First-principles data

* B1 Sb3 Ti3 Zr2 [#193]: r²SCAN+rVV10 density ρ 7.06 g/cm^3, energy relative to competing phases 133 meV per atom, cohesive energy 5.26 eV per atom, electronic DOS g(EF) 0.44 per eV per atom
* Al1 B1 N2 [#160], -1% uniaxial strain along [0001]: DFT (PBEsol) a-axis length 2.852 angstrom, c-axis lattice parameter 13.87 angstrom, density ρ 3.355 g/cm^3, average nearest-neighbour interatomic distance 1.637 angstrom, shortest Al nearest-neighbour distance 1.801 angstrom, first-shell Al bond distance (max.) 1.866 angstrom
* B2 Na2 O5 [#5]: r²SCAN+rVV10 cell volume per atom 9.1 A^3/atom
* Ca3 Na1 O6 Sb1 [#5]: DFT (r2SCAN) net magnetization 0.00 μB per atom
* hexagonal ZnS, temperature: 300, bands: hse06, carriers: holes, doping: 19: strained cells' levels (r²SCAN, without spin-orbit coupling) deformation potential E_def of the valence band 2.0 eV
* SnSi3 [P-4m2]: DFT (PBE) cell volume per atom 23.9 A^3/atom
* ordered Ta0.5Nb0.5S4 [#9]: DFT (r2SCAN) mean effective mass m* of the heavier charge carrier 0.90 m_e
* CdHTeF [P6cc]: DFT (r2SCAN) density ρ 4.75 g/cm^3, energy relative to competing phases 67 meV per atom, cohesive energy 2.68 eV per atom
* D019 Ni3Al: DFT (r2SCAN) density ρ 7.67 g/cm^3, cohesive energy 4.79 eV per atom, electronic DOS g(EF) 0.69 per eV per atom; vs measured: Ni3Al (L1_2, Pm-3m): cohesive energy 4.62 eV per atom; Ni3Al (Pm-3m): density 7.5 g/cm³
* Co1 Fe3 Ta2 [#194]: r²SCAN with spin-orbit coupling in second variation r2SCAN m_orb at the site with the largest local moment 0.046 μ_B
* UO3 [P212121]: r²SCAN+rVV10 cell volume per atom 13.2 A^3/atom; vs measured: UO3 (Pm-3m): volume 17.82 Å³/atom (diffraction)
* trirutile Li2TiF6: DFT (r2SCAN) density ρ 3.08 g/cm^3, cohesive energy 4.96 eV per atom
* rock-salt HfC [Fm-3m], -1% biaxial strain in the (001) plane: DFT (PBEsol) density of electronic states g(E) within roughly 0.2 eV on either side of the Fermi level 0.144 states/eV per atom, polarization-averaged intraband plasma energy 3.504 eV, basal-plane Drude plasma energy ħω_p 3.489 eV, intraband plasma frequency ωp (E ∥ c) 3.534 eV, directionally averaged resistivity–mean free path product 28.20 10⁻¹⁶ Ω m², ρ0λ within the basal plane 28.90 10⁻¹⁶ Ω m²
* Ba1 Cs1 Nb1 O4 [#164]: DFT (PBE) cell volume per atom 21.0 A^3/atom
* Ga8 P6 S1 Se2 [#20]: DFT (r2SCAN) optical dielectric constant calculated with r2SCAN 8.34
* PdSi3As4 [I-42m]: r²SCAN+rVV10 net magnetization 0.00 μB per atom